At the PBEsol level, HfTi2N3 (P-3m1, trigonal) (remark: without LO-TO splitting) shows a highest phonon wavenumber at q = 0 (without LO–TO splitting) of 579 cm⁻¹.
At the PBEsol level, rocksalt sodium bromide (Fm-3m, cubic) (remark: without LO-TO splitting) shows a highest phonon wavenumber at q = 0 (without LO–TO splitting) of 136 cm⁻¹. Measurements on NaBr (Fm-3m) find a highest zone-centre phonon of 135 cm⁻¹ (film, far-infrared transmission).
According to PET-OMAD-S (machine-learned potential), IrHg2 (P4/mmm, tetragonal) (remark: without LO-TO splitting) has a highest phonon wavenumber at q = 0 (without LO–TO splitting) of 187 cm⁻¹.
At the HSE06 level, Cs2LiYF6 (Fm-3m, cubic) (remark: without LO-TO splitting) shows a highest phonon wavenumber at q = 0 (without LO–TO splitting) of 446 cm⁻¹.
According to r2SCAN, half-Heusler titanium cobalt antimonide (under 2 GPa) (remark: without LO-TO splitting) has a highest phonon wavenumber at q = 0 (without LO–TO splitting) of 268 cm⁻¹. Experimentally, TiCoSb (half-Heusler, F-43m) at ambient pressure has a highest zone-centre phonon of 264 cm⁻¹ (300 K, Raman spectroscopy).
At the LDA level, hcp magnesium (remark: without LO-TO splitting) shows a highest phonon wavenumber at q = 0 (without LO–TO splitting) of 259 cm⁻¹. Experimentally, it has a highest zone-centre phonon of 7.23 THz (hcp, 290 K, Γ3+ mode, from force-constant fit to measured phonon data).
According to PET-MAD-S 1.6 (machine-learned potential), Nb4Si2CN (P-3m1, trigonal) (remark: without LO-TO splitting) has a highest phonon wavenumber at q = 0 (without LO–TO splitting) of 562 cm⁻¹.
According to PBEsol, Mg2ZnO3 (Immm, orthorhombic) (remark: without LO-TO splitting) has a highest phonon wavenumber at q = 0 (without LO–TO splitting) of 488 cm⁻¹.
At the PBEsol level, TiNiSi (F-43m, cubic) (+1.2% axial strain in the [001] direction) (remark: without LO-TO splitting) shows a highest phonon wavenumber at q = 0 (without LO–TO splitting) of 346 cm⁻¹.
At the PBEsol level, palladinite (palladium oxide) (remark: without LO-TO splitting) shows a highest phonon wavenumber at q = 0 (without LO–TO splitting) of 607 cm⁻¹. In the lab, it shows a highest zone-centre phonon of 651 cm⁻¹ (single crystal, polarized Raman scattering).
According to r2SCAN+rVV10, AgBi2S3Br (P21/m, monoclinic) (remark: without LO-TO splitting) has a highest phonon wavenumber at q = 0 (without LO–TO splitting) of 273 cm⁻¹.
According to r2SCAN, HfTaC (P3m1, trigonal) (remark: without LO-TO splitting) has a highest phonon wavenumber at q = 0 (without LO–TO splitting) of 597 cm⁻¹.
According to PBEsol, NbTa (Pm-3m) (remark: without LO-TO splitting) has a highest phonon wavenumber at q = 0 (without LO–TO splitting) of 196 cm⁻¹.
At the LDA level, gamma-titanium aluminide (remark: without LO-TO splitting) shows a highest phonon wavenumber at q = 0 (without LO–TO splitting) of 321 cm⁻¹.
At the PBEsol level, YRu2Si2 (I4/mmm, tetragonal) (remark: without LO-TO splitting) shows a highest phonon wavenumber at q = 0 (without LO–TO splitting) of 403 cm⁻¹.
At the r2SCAN+rVV10 level, Li3AuTe2 (R-3c, rhombohedral) (remark: without LO-TO splitting) shows a highest phonon wavenumber at q = 0 (without LO–TO splitting) of 306 cm⁻¹.
At the PBE+D3(BJ) level, fluorite-type strontium chloride (Fm-3m, cubic) ((001)-plane biaxial strain: +2%) (remark: without LO-TO splitting) shows a highest phonon wavenumber at q = 0 (without LO–TO splitting) of 186 cm⁻¹.
According to PBEsol, CaCu2Si2 (I4/mmm, tetragonal) (remark: without LO-TO splitting) has a highest phonon wavenumber at q = 0 (without LO–TO splitting) of 406 cm⁻¹.
According to TPSS, rocksalt lead selenide (remark: without LO-TO splitting) has a highest phonon wavenumber at q = 0 (without LO–TO splitting) of 54 cm⁻¹. Experiment gives it a zone-centre TO phonon of 44 cm⁻¹ (300 K).
At the r2SCAN+rVV10 level, TlGa2VSe6 (P1, triclinic) (remark: without LO-TO splitting) shows a highest phonon wavenumber at q = 0 (without LO–TO splitting) of 386 cm⁻¹.
At the r2SCAN level, hcp yttrium (P63/mmc, hexagonal) ((0001)-plane biaxial strain: +1%) (remark: without LO-TO splitting) shows a highest phonon wavenumber at q = 0 (without LO–TO splitting) of 160 cm⁻¹.
According to r2SCAN, VWN2 (Imm2) (remark: without LO-TO splitting) has a highest phonon wavenumber at q = 0 (without LO–TO splitting) of 654 cm⁻¹.
At the SCC-DFTB (tight binding) level, hexagonal close-packed silver (+3% axial strain in the [1-100] direction) (remark: without LO-TO splitting) shows a highest phonon wavenumber at q = 0 (without LO–TO splitting) of 104 cm⁻¹.
At the PBEsol level, ordered AlP0.5As0.5 (I-42d, tetragonal) (remark: without LO-TO splitting) shows a highest phonon wavenumber at q = 0 (without LO–TO splitting) of 422 cm⁻¹.
According to PBEsol, Ga2AlNAs2 (I-4m2, tetragonal) ((001)-plane biaxial strain: +2%) (remark: without LO-TO splitting) has a highest phonon wavenumber at q = 0 (without LO–TO splitting) of 436 cm⁻¹.
According to PET-OMAD-S (machine-learned potential), thortveitite (scandium disilicate) (remark: without LO-TO splitting) has a highest phonon wavenumber at q = 0 (without LO–TO splitting) of 1128 cm⁻¹.
At the PBEsol level, wolframite-type scandium tantalate (remark: without LO-TO splitting) shows a highest phonon wavenumber at q = 0 (without LO–TO splitting) of 818 cm⁻¹.
At the LDA level, antifluorite Rb2S (Fm-3m) (at 6 GPa) (remark: without LO-TO splitting) shows a highest phonon wavenumber at q = 0 (without LO–TO splitting) of 226 cm⁻¹.
At the PBE level, AlB2-type yttrium diboride (remark: without LO-TO splitting) shows a highest phonon wavenumber at q = 0 (without LO–TO splitting) of 603 cm⁻¹.
At the r2SCAN+rVV10 level, K4CdSb2 (R-3m, rhombohedral) (remark: without LO-TO splitting) shows a highest phonon wavenumber at q = 0 (without LO–TO splitting) of 223 cm⁻¹.
At the r2SCAN level, ThB2P2O10 (Cc, monoclinic) (remark: without LO-TO splitting) shows a highest phonon wavenumber at q = 0 (without LO–TO splitting) of 1527 cm⁻¹.
At the r2SCAN level, hexagonal titanium diboride (+1.2% axial strain in the [1-100] direction) (remark: without LO-TO splitting) shows a highest phonon wavenumber at q = 0 (without LO–TO splitting) of 881 cm⁻¹.